YAsS (Pnma, No. 62) / r²SCAN / mean on site force constant (Y) 125 N/m / mean on site force constant (As) 107 N/m / mean on site force constant (S) 119 N/m
K₃Zn(NO₃)Cl₄ (Pnma, No. 62) / r²SCAN / volume 22.4 Å³/atom; vs experimental value: volume 22.64 Å³/atom (293 K, diffraction)
Sr₂VO₄F (C2/c, No. 15) / r²SCAN / volume 15.9 Å³/atom
yttrium magnesium manganese oxide (Y₂MgMnO₆) (P2₁/c, No. 14), 600 K / r2SCAN+U / lattice thermal conductivity within one 100 nm grain (a) 2.9 W/(m K) / lattice thermal conductivity within one 100 nm grain (b) 2.8 W/(m K) / lattice thermal conductivity within one 100 nm grain (c) 2.9 W/(m K)
BaMg2(PO4)2 (P-3) / r²SCAN / formation energy -2.94 eV/atom
gallium niobium telluride (GaNb₂Te₄) (C2/m, No. 12) / r2SCAN+rVV10 / field gradient Vzz (Ga) 1.92 ×10²¹ V/m² / field gradient's asymmetry (Ga) 0.26 / quadrupole coupling size (Ga) 7.95 MHz / highest NQR line (Ga) 4.02 MHz / field gradient Vzz (Nb) 3.60 ×10²¹ V/m² / field gradient's asymmetry (Nb) 0.67
L10 MnPd (P4/mmm) / r²SCAN (remark: not the ground state) / lowest optical phonon at the zone centre (negative if imaginary) 195.8 cm⁻¹
V₆InSn intermetallic (Pm3̄, No. 200) / r²SCAN / bulk modulus 113 GPa
a-Ta₀.₇₈Ni₀.₂₂ / r²SCAN (remark: a learned potential made the glass; some cells are partly ordered) / density 15.3 g/cm³
MgZrAu₆ intermetallic (C2/m, No. 12) / r²SCAN / states at the Fermi level 0.32 per eV per atom
Pd₂TiAl intermetallic (P4/mmm, No. 123) / r²SCAN / absorption of a small sphere in water (400 to 700 nm) 19 μm²/μm³ / absorption of a small sphere in water (700 to 1350 nm) 6.5 μm²/μm³
sodium nickel hydride (Na₂NiH₄) (I4/mmm, No. 139) / GGA-PBEsol / bulk modulus 39 GPa